Calculated properties

Ca5Cu2Zn [I4/mcm, No. 140]; DFT-r2SCAN; formation energy relative to the convex hull: 3 meV/atom; cohesive energy (E_coh): 2.58 eV atom⁻¹; density of states at the Fermi level: 0.65 per eV per atom; bare Sommerfeld coefficient: 12.32 mJ/(mol K²); D_calc: 2.94 g/cm³
AlC4Hf2Ti [Pmmm, No. 47]; PBEsol+DMFT; electronic specific heat coefficient: 7.520 mJ/(mol K²)
Mo2TaTi [P4/mmm, No. 123]; DFT-r2SCAN; formation energy relative to the convex hull: 63 meV/atom; cohesive energy (E_coh): 6.07 eV atom⁻¹; density of states at the Fermi level: 1.38 per eV per atom; bare Sommerfeld coefficient: 13.00 mJ/(mol K²); D_calc: 10.78 g/cm³; E_form (SOC): -0.100 eV atom⁻¹
Cu3Ag [C2/m]; DFT-r2SCAN; formation energy relative to the convex hull: 92 meV/atom; cohesive energy (E_coh): 3.55 eV atom⁻¹; density of states at the Fermi level: 0.28 per eV per atom; bare Sommerfeld coefficient: 2.60 mJ/(mol K²); D_calc: 9.57 g/cm³
CoFeIr [I4mm, No. 107]; DFT-r2SCAN; formation energy relative to the convex hull: 39 meV/atom; cohesive energy (E_coh): 5.62 eV atom⁻¹; density of states at the Fermi level: 0.52 per eV per atom; bare Sommerfeld coefficient: 3.66 mJ/(mol K²); D_calc: 13.46 g/cm³; E_form (SOC): -0.112 eV atom⁻¹
InPtTi [P63/mmc, No. 194]; PBEsol+DMFT; electronic specific heat coefficient: 6.000 mJ/(mol K²)
CoFe [Fd-3m, No. 227]; r2SCAN, quasi-harmonic to first order, at constant pressure, with the electrons' part, if any; CP (r²SCAN, T = 300 K): 46.4 J/(mol K)
co-substituted PtAl (Ag on 4/12 Pt sites, Ga on 6/12 Al sites); DFT-r2SCAN (remark: it fails the test of stability); volumetric change from elements to compound: -8.72 %; ΔfH: -0.633 eV/atom; energy above the convex hull of competing phases: 0.10 eV/atom
RuFeSi [Cmcm]; PBEsol+DMFT; electronic specific heat coefficient: 35.04 mJ/(mol K²)
Ga2Nb2Ti [P4/mbm, No. 127]; DFT-r2SCAN; formation energy relative to the convex hull: 27 meV/atom; cohesive energy (E_coh): 5.09 eV atom⁻¹; density of states at the Fermi level: 0.73 per eV per atom; bare Sommerfeld coefficient: 8.55 mJ/(mol K²); D_calc: 7.47 g/cm³
Co2Ir3Mo [P-6m2, No. 187], constrained to the MoCu3Co2 lattice; PBEsol+DMFT; electronic specific heat coefficient: 39.246 mJ/(mol K²)
LaNiO3 [Imma, No. 74]; r2SCAN+U; formation energy relative to the convex hull: 0.0 meV/atom; density of states at the Fermi level: 0.13 per eV per atom; bare Sommerfeld coefficient: 1.45 mJ/(mol K²); D_calc: 7.17 g/cm³ [experiment: LaNiO3 (R-3c): Sommerfeld coefficient = 11.7 mJ/(mol K²) (on a single crystal); LaNiO3 (rhombohedral, R-3c): density = 7.219 g/cm³]
PbSn2As2 [R-3m]; r2SCAN+rVV10; formation energy relative to the convex hull: 0.0 meV/atom; cohesive energy (E_coh): 3.34 eV atom⁻¹; density of states at the Fermi level: 0.26 per eV per atom; bare Sommerfeld coefficient: 3.05 mJ/(mol K²); D_calc: 7.51 g/cm³; E_form (SOC): -0.082 eV atom⁻¹
Pt2RhTa [P4/mmm, No. 123]; PET-OMAD-S (machine-learned potential); lowest optical phonon frequency at Γ (imaginary shown as negative): 100.1 cm⁻¹; linear CTE α_avg (300 K): 9.255 10⁻⁶/K; Grüneisen coefficient at a temperature of 300 K: 2.749; Cp(300 K): 98.44 J/(mol K); third-law entropy at 298.15 K: 149.56 J/(mol K)
Fe2Pd2ScZr3 [I4mm, No. 107]; PBEsol+DMFT; electronic specific heat coefficient: 33.376 mJ/(mol K²)
C10H8CdN6S2 [Cmce]; r2SCAN+rVV10; phonon entropy Sph(50 K): 57 J/(mol K); phonon entropy Sph(100 K): 146 J/(mol K); phonon entropy Sph(200 K): 284 J/(mol K); phonon entropy Sph(298 K): 392 J/(mol K); phonon entropy Sph(600 K): 653 J/(mol K); phonon entropy Sph(1000 K): 910 J/(mol K)
AuBa2Cu [R3m, No. 160]; r2SCAN+rVV10; formation energy relative to the convex hull: 32 meV/atom; cohesive energy (E_coh): 3.46 eV atom⁻¹; density of states at the Fermi level: 0.51 per eV per atom; bare Sommerfeld coefficient: 4.84 mJ/(mol K²); D_calc: 5.96 g/cm³; E_form (SOC): -0.371 eV atom⁻¹
AgScSnZn [Pmmm, No. 47]; DFT-r2SCAN; formation energy relative to the convex hull: 66 meV/atom; cohesive energy (E_coh): 3.23 eV atom⁻¹; density of states at the Fermi level: 0.48 per eV per atom; bare Sommerfeld coefficient: 4.48 mJ/(mol K²); D_calc: 7.29 g/cm³; E_form (SOC): -0.325 eV atom⁻¹
CoCuBi [F-43m]; PBEsol+DMFT; electronic specific heat coefficient: 35.55 mJ/(mol K²)
Ag3F12Zn4 [Im-3, No. 204]; DFT-r2SCAN; phonon entropy Sph(50 K): 61 J/(mol K); phonon entropy Sph(100 K): 186 J/(mol K); phonon entropy Sph(200 K): 410 J/(mol K); phonon entropy Sph(298 K): 572 J/(mol K); phonon entropy Sph(600 K): 884 J/(mol K); phonon entropy Sph(1000 K): 1123 J/(mol K)
amorphous Ge–Si–Se (44 at.% Ge, 22 at.% Si and 34 at.% Se); r2SCAN+rVV10 (remark: a learned potential made the glass); phonon entropy Sph (T = 300 K): 4.08 k_B per atom; ZPVE: 35.6 meV/atom
PdSnSr [Pnma, No. 62]; DFT-r2SCAN; formation energy relative to the convex hull: 19 meV/atom; cohesive energy (E_coh): 3.84 eV atom⁻¹; density of states at the Fermi level: 0.38 per eV per atom; bare Sommerfeld coefficient: 2.70 mJ/(mol K²); D_calc: 6.98 g/cm³; E_form (SOC): -0.787 eV atom⁻¹
CrV2C [Cmcm]; PBEsol+DMFT; electronic specific heat coefficient: 7.016 mJ/(mol K²)
FeGa3Ge2Sc3 [P-62m, No. 189]; PBEsol+DMFT; electronic specific heat coefficient: 9.324 mJ/(mol K²)
Z-phase TaCrN [P4/nmm], (110) surface, 8.5 Å film; PBEsol+DMFT; electronic specific heat coefficient: 4.191 mJ/(mol K²)
Al3As2Sb [P3m1, No. 156]; DFT-r2SCAN; third-law entropy at 298.15 K: 171.84 J/(mol K)
NaBa2Cu3S5 [C2/m]; r2SCAN, harmonic; DFT (r2SCAN) vibrational entropy at T = 298 K: 406 J/(mol K); highest zone-centre mode frequency from r²SCAN, neglecting LO–TO splitting: 477 cm⁻¹; softest unstable phonon frequency calculated with the r2SCAN functional (negative, or 0 if there is none): 0 cm⁻¹; r2SCAN-calculated lowest optical vibrational frequency at Γ (minus sign for imaginary modes): 62 cm⁻¹; r²SCAN mean phonon frequency: 155 cm⁻¹; phonon zero-point energy computed with the r2SCAN functional: 28.8 meV/atom
NbV5 [P2/m]; PBEsol+DMFT; electronic specific heat coefficient: 30.798 mJ/(mol K²)
amorphous Co–B (67 at.% Co and 33 at.% B); DFT-r2SCAN (remark: a learned potential made the glass); phonon entropy Sph (T = 300 K): 2.66 k_B per atom; ZPVE: 57.4 meV/atom
AcRhSbO [P4/nmm]; DFT-r2SCAN; formation energy relative to the convex hull: 0.0 meV/atom; cohesive energy (E_coh): 5.62 eV atom⁻¹; density of states at the Fermi level: 0.33 per eV per atom; bare Sommerfeld coefficient: 3.16 mJ/(mol K²); D_calc: 9.00 g/cm³; E_form (SOC): -2.029 eV atom⁻¹
Co5Ru [Cmmm, No. 65]; PBEsol+DMFT; electronic specific heat coefficient: 69.24 mJ/(mol K²)
double perovskite O6Sr2WZn [P21/c, No. 14]; DFT-r2SCAN; molar heat capacity at constant volume at 50 K: 43 J/(mol K); molar heat capacity at constant volume at 100 K: 102 J/(mol K); molar heat capacity at constant volume at 200 K: 169 J/(mol K); molar heat capacity at constant volume at 298 K: 201 J/(mol K); molar heat capacity at constant volume at 600 K: 234 J/(mol K); molar heat capacity at constant volume at 1000 K: 244 J/(mol K)